First-principles data

| Crystal | Symmetry | Case | Functional | Remark | Result | expt. |
|---|---|---|---|---|---|---|
| NaGe₂VO₆ | #15 | double counting: following, kelvin: 600 | PBEsol+DMFT at 600 K, paramagnetic | - | E_g (DMFT, paramagnetic) 1.6 eV; maximum persistent local magnetic moment along one axis in the paramagnetic state (DMFT) 2.0 μB; largest equal-time local moment along one axis in DMFT 2.15 μB | - |
| TiNbO₄ | #65 | - | GGA-PBE | - | magnetic moment 0.07 μ_B/atom | - |
| rhombohedral germanium selenide | - | - | HSE06@PBE | doubtful: the step to a band edge, which was taken from another method's bands, may not hold here | computed min. direct gap 0.305 eV | GeSe (Pnma): smallest direct gap = 1.15 eV (single crystal, room-temperature absorption) |
| NaAlSnO4 | P-6 | - | r²SCAN | - | computed minimum vertical gap between the valence and conduction bands 3.46 eV | - |